Computed values

r2SCAN predicts that Ru5PdGa6 in Immm has a volume of 13.6 Å³/atom.

r2SCAN+rVV10 with HSE06 band edges gives F-43m NdPdBi(110) on I-42d ZnCN2(110) (remark: 4f levels left out) a valence offset (film less substrate) of 2.85 eV and a conduction offset (film less substrate) of -1.86 eV.

r2SCAN gives Y<sub>4</sub>SiSe<sub>2</sub>S in P2/m, No. 10 a mean Bader charge (Y) of 1.74 e, a mean Bader charge (Si) of -2.22 e, a mean Bader charge (Se) of -1.53 e and a mean Bader charge (S) of -1.67 e.

r2SCAN gives YPd<sub>6</sub>O<sub>8</sub> in Fm-3m, No. 225 a shear modulus of 33.5 GPa, a Young's modulus of 93.9 GPa, a Poisson ratio of 0.40, a density of 6.44 g/cm³, a hydrostatic bulk modulus of 157 GPa and a universal anisotropy index of 0.20.

r2SCAN predicts that TeO<sub>3</sub> in Pnna, No. 52 (300 K) has a cubic forces at classical thermal displacements percent of harmonic of 13, a four phonon percent of heat carrying phonons scattering of 7 and a tunnelling percent of conductivity of 1.

v2-sregTM gives Heusler MnCo2Si in Fm-3m (+3% biaxial strain in the (110) plane) a computed band gap of 0.00 eV. Measurements on unstrained MnCo2Si (full-Heusler, Fm-3m) find a band gap of 0 eV (metallic, no gap).

r2SCAN gives BaVN<sub>2</sub> in Cmce, No. 64 a static permittivity of 24.5.

r2SCAN gives the (21-30) surface of 6H-ZnS in P6<sub>3</sub>mc, No. 186 (terminated by ZnS over ZnS, from the bulk band edges) a surface ionization energy of 6.46 eV. As measured, ZnS (phase not stated) has a surface ionisation energy of 7.6 eV.

PBEsol gives B2 CoGa (at a pressure of 15 GPa) a density of states within about 0.2 eV of the Fermi level of 0.637 states/eV per atom and a mean Fermi velocity of 2.814 10⁵ m/s.

OFR2 gives C<sub>8</sub>H<sub>10</sub> in P2<sub>1</sub>/c, No. 14 (at a pressure of 1 GPa) a mean electron mass of 2.08 m_e.

r2SCAN+U predicts that GeVO<sub>4</sub> in Cmmm, No. 65 has a gap slope with pressure of 1.4 meV/GPa, a computed gap slope with log volume of -0.36 eV, a computed least direct gap slope with log volume of -0.38 eV, a log moment slope with log volume of 0.38 and a hydrostatic bulk modulus of 261 GPa.

G0W0 from r2SCAN predicts that Cs3Na2Al3TiF18 in Cm (start: r²SCAN) has a least direct gap by G0W0 from r2SCAN of 10.15 eV and an excess of the least direct gap over the band gap by G0W0 from r2SCAN of 0.00 eV.

r2SCAN+rVV10 predicts that AgBi<sub>3</sub>Te<sub>5</sub> in C2/m, No. 12 has a shear modulus of 15.5 GPa, a Young's modulus of 40.9 GPa, a Poisson ratio of 0.32, a density of 7.67 g/cm³, a hydrostatic bulk modulus of 36.5 GPa and a universal anisotropy index of 1.2.

PET-MAD, harmonic, on a structure that the potential relaxed and DFT didn't gives BiPtS3 in P3 a lowest optical phonon at Γ (negative if imaginary) by a learned potential of 6 cm⁻¹, a highest phonon at Γ without the LO shift by a learned potential of 355 cm⁻¹, a lowest phonon among the waves that double the cell (negative if imaginary) by a learned potential of 2 cm⁻¹, a most imaginary phonon (negative, or 0 if there is none) by a learned potential of 0 cm⁻¹, a top of the phonon spectrum by a learned potential of 362 cm⁻¹ and a mean phonon frequency by a learned potential of 187 cm⁻¹.

r2SCAN predicts that Y<sub>4</sub>ZnTe in Pnma, No. 62 has an energy of formation of -0.63 eV/atom.

HSE06+D3 predicts that C<sub>4</sub>H<sub>5</sub>N<sub>3</sub>O<sub>2</sub> in P1, No. 1 (-1% uniaxial strain parallel to [010]) has a lattice constant a of 4.052 Å, a lattice constant b of 5.631 Å, a lattice constant c of 6.027 Å, a density of 1.589 g/cm³, a mean distance to the nearest neighbour of 1.169 Å and a shortest distance from C to its first shell of neighbours of 1.079 Å. When C4H5N3O2 (P1) is measured, a = 3.898, b = 5.723, c = 6.267 Å (single crystal, 104.8 K, single-crystal X-ray diffraction, on the paper's own axes).

r2SCAN shifted to the HSE06 gap gives Y<sub>3</sub>BiO<sub>3</sub> in C2/m, No. 12 a computed onset above band gap of 0.58 eV, an onset of direct absorption at 10 per μm of 1.54 eV, a direct absorption at 589 nm of 10 per μm and an efficiency of an ideal solar cell 0.5 μm thick by direct absorption of 14.0 %.

r2SCAN predicts that the (111) surface of YSi<sub>2</sub> in Cmmm, No. 65 has a surface energy of 0.85 J/m2.

r2SCAN gives Rb2NiCo2S4 in Fmmm a field gradient Vzz (S) of 3.56 ×10²¹ V/m², a field gradient's asymmetry (S) of 0.98, a quadrupole coupling size (S) of 5.98 MHz and a highest NQR line (S) of 3.44 MHz.

r2SCAN predicts that Pd<sub>3</sub>Bi<sub>2</sub>As in Cmc2<sub>1</sub>, No. 36 has a permittivity at 633 nm (ε1) of -8.5 and a permittivity at 633 nm (ε2) of 25.

r2SCAN+rVV10 predicts that Sr<sub>6</sub>BiSe<sub>4</sub> in Cmcm, No. 63 has a states at Fermi level with spin-orbit coupling of 0.04 per eV per atom.

HSE06 gives ErPtO2 in R-3m (on the lattice of ErNiO2) a computed band gap of 0.00 eV.

r2SCAN predicts that Nb4GaSi in I422 has a lowest optical phonon at the zone centre (negative if imaginary) of 129.3 cm⁻¹.

HSE06 gives ZrNbO<sub>4</sub> in C2/m, No. 12 an electronic permittivity of 5.20, a refractive index of 2.28, a birefringence of 0.425, a reflectance below the gap of 0.152 and an electronic polarisability of 11.7 Å³ per formula unit.

r2SCAN gives Mo3Pb in Pm-3n a lowest optical phonon at the zone centre (negative if imaginary) of 71.37 cm⁻¹.

r2SCAN gives Co<sub>5</sub>Ga<sub>3</sub> in Cmmm, No. 65 a highest mode slope of 3.2 cm-1/GPa, a highest mode Gruneisen parameter of 2.15, a least Gruneisen parameter of modes from 50 cm-1 of 1.1 and a bulk modulus of 189 GPa.

r2SCAN predicts that the (001) surface of ScCoSi<sub>2</sub> in Cmcm, No. 63 (terminated by Si over ScCo) has a surface energy of 1.73 J/m2.

r2SCAN gives NdCu9Al2 in I41/amd a mean interband ε2 from 800 to 2500 nm of 53.

r2SCAN with HSE06 band edges predicts that a missing O atom in Ca<sub>4</sub>Nb<sub>2</sub>O<sub>9</sub> in P2<sub>1</sub>/c, No. 14 (4e site (0.48, 0.21, 0.22)) (remark: further charges may be stable) has a transition level above valence band (+2/+1) of 3.81 eV and a transition level above valence band (+1/0) of 4.26 eV.

r2SCAN+rVV10 gives C13H23ClO in P21 a mean electron mass of 2.10 m_e.

r2SCAN+rVV10 predicts that Cs<sub>2</sub>CuNbS<sub>4</sub> in Fddd, No. 70 has a field gradient Vzz (S) of 3.85 ×10²¹ V/m², a field gradient's asymmetry (S) of 0.45, a quadrupole coupling size (S) of 6.46 MHz and a highest NQR line (S) of 3.34 MHz.

r2SCAN predicts that ScF3 in Pm-3m has a computed band gap of 6.98 eV.